r2SCAN+U run on FeIn(AsO4)2 [I-4m2] finished: bulk modulus K = 161 GPa
PBEsol run on Ba2 Br1 Ga1 O3 [P4/nmm, tetragonal] finished: bulk modulus K = 42 GPa
r2SCAN+U run on Al1 Co1 Fe1 O4 [P4₁22, tetragonal] finished: bulk modulus K = 196 GPa
r2SCAN+rVV10 run on Ba1 Pd1 Sc1 Se3 [Pnma, orthorhombic] finished: bulk modulus K = 52 GPa
r2SCAN run on Mg2 Ni1 Pt1 Zn2 Zr2 [P4̄m2, tetragonal] finished: bulk modulus K = 118 GPa
r2SCAN run on YRu2GaC [Cmcm] finished: bulk modulus K = 168 GPa
r2SCAN run on B1 K1 Li2 O3 [Pnma, orthorhombic] finished: bulk modulus K = 52 GPa
r2SCAN run on Al2 Be2 Ge5 Mn4 Ni5 O24 [P1, triclinic] finished: bulk modulus K = 163 GPa
r2SCAN run on Cu1 Ga2 Y1 Zn1 [I4̄m2, tetragonal] finished: bulk modulus K = 96 GPa
r2SCAN run on Li2CoGeS4 [Pc] finished: bulk modulus K = 46 GPa
r2SCAN run on S3 V1 Y1 [Pnma, orthorhombic] finished: bulk modulus K = 90 GPa
PBEsol run on Hf3Pt [Pm-3n], on the lattice of Ti3Pt finished: bulk modulus K = 345 GPa
r2SCAN run on Mn1 Ta2 [I4/mmm, tetragonal] finished: bulk modulus K = 236 GPa
r2SCAN run on Sc2AgIn [Fm-3m] finished: bulk modulus K = 81 GPa
r2SCAN+rVV10 run on Ba1 Mn1 S3 Sr1 [Pnma, orthorhombic] finished: bulk modulus K = 48 GPa
PET-OMat-S+D3(BJ) (machine-learned potential) run on Ti3Fe5RuSi3 [Imm2] finished: bulk modulus K = 249 GPa
r2SCAN+D4 run on As1 Bi1 Se3 [C2/m, monoclinic] finished: bulk modulus K = 24 GPa
PBEsol run on Al1 Sc3 Zn2 [P3̄m1, trigonal] finished: bulk modulus K = 83 GPa
r2SCAN run on Mn1 Pd4 V1 [Pmmm, orthorhombic] finished: bulk modulus K = 162 GPa
r2SCAN run on Fe2 Hf3 Ru1 [P4/mmm, tetragonal] finished: bulk modulus K = 174 GPa
PBEsol run on Au2 Cu3 In1 [P6̄m2, hexagonal] finished: bulk modulus K = 126 GPa
rev-vdW-DF2 run on CuInTe2 [I-42d] finished: bulk modulus K = 45 GPa; vs lab value: bulk modulus 36 GPa
PBEsol run on La3 Mg1 N1 [Pm3̄m, cubic] finished: bulk modulus K = 61 GPa
HSE06 run on Cu1 Mo3 [Pm3̄n, cubic] finished: bulk modulus K = 253 GPa